Experiment gives TbNi4Au (MgSnCu4 type, F-43m, Z = 4, X-ray powder diffraction) a volume of the conventional unit cell of 354 Å³.

Experiment gives K3Cu2Bi5S10 (Pnnm, Z = 2, diffraction) a volume of the conventional unit cell of 1012 Å³.

Experiments find that Li8SiO6 (P63cm, Z = 2, diffraction) has a volume of the conventional unit cell of 270.8 Å³.

Experiments find that Rb (bcc, Im-3m, 2 atoms per cell) has a volume of the conventional unit cell of 177.5 Å³.

Experiment gives EuB2Rh3 (P6/mmm, 6 atoms per cell, diffraction) a volume of the conventional unit cell of 78.95 Å³.

Experiments find that Ba5V3ClO12 (P63/m, Z = 2, diffraction) has a volume of the conventional unit cell of 746 Å³.

Experiments find that CsBrO3 (hexagonal, R3m, hexagonal axes, Z = 3) has a volume of the conventional unit cell of 301.7 Å³.

Experiment gives Tm4Rh7Ge6 (U4Re7Si6 type, Im-3m, Z = 2) a volume of the conventional unit cell of 566.8 Å³.

Experiment gives K2CuSCl2O4 (Pnma, 40 atoms per cell, diffraction) a volume of the conventional unit cell of 765.6 Å³.

Experiment gives K2OsO2Cl4 (tetragonal, I4/mmm, 18 atoms per cell, X-ray diffraction) a volume of the conventional unit cell of 427.7 Å³.

Experiment gives C8H9 (C2/c, Z = 8, 293 K, diffraction) a volume of the conventional unit cell of 1248 Å³.

Experiments find that Gd2Al3Ge4 (Cmce, 36 atoms per cell, polycrystal, X-ray powder diffraction) has a volume of the conventional unit cell of 687.4 Å³.

Experiments find that Ni3Fe (Pm-3m, 4 atoms per cell, 295 K) has a volume of the conventional unit cell of 44.55 Å³.

Experiment gives USiO4 (coffinite (zircon type), I41/amd, Z = 4, natural mineral sample) a volume of the conventional unit cell of 302.8 Å³.

Experiments find that C8H3N2O2 (P21, Z = 4, 100 K, diffraction) has a volume of the conventional unit cell of 650.1 Å³.

Experiments find that InP (zincblende, F-43m, 8 atoms per cell, 298 K) has a volume of the conventional unit cell of 205.4 Å³.

Experiments find that Nb3Sn (Cr3Si type, Pm-3n, Z = 2, 75 at.% Nb) has a volume of the conventional unit cell of 148 Å³.

Experiment gives (PNCl2)4 (P42/n, Z = 2) a volume of the conventional unit cell of 690.4 Å³.

Experiments find that Ir2MnGa (L21, Fm-3m, 16 atoms per cell, 298 K) has a volume of the conventional unit cell of 221.4 Å³.

Experiment gives VSi2 (C40, P6222, 9 atoms per cell) a volume of the conventional unit cell of 115.4 Å³.

Experiments find that NH9MoC5O2Cl5 (P21, Z = 2, 100 K, diffraction) has a volume of the conventional unit cell of 606.2 Å³.

Experiment gives CePt3B (P4mm, Z = 1, X-ray diffraction) a volume of the conventional unit cell of 81.36 Å³.

Experiment gives NdB6 (CaB6 type, Pm-3m, Z = 1) a volume of the conventional unit cell of 70.27 Å³.

Experiments find that LaHg2 (C32, P6/mmm, Z = 1) has a volume of the conventional unit cell of 77.03 Å³.